Calculated properties

When Ba2TiS4 (Pnma) is measured, the volume is 27.27 Å³/atom (diffraction). When Ba₂TiS₄ [Pnma] is calculated with r2SCAN+rVV10, the mean atomic volume is 27.2 Å³/atom.
When C₁₂H₁₈N₄ [P2₁/c] is calculated with r2SCAN+rVV10, the mean atomic volume is 8.4 Å³/atom.
When Tl3CuF6 [R-3m] is calculated with r2SCAN meta-GGA, the mean atomic volume is 17.7 Å³/atom.
We ran rev-vdW-DF2 on KCdTlCl₆ [P312] and found that its mean atomic volume is 29.4 Å³/atom.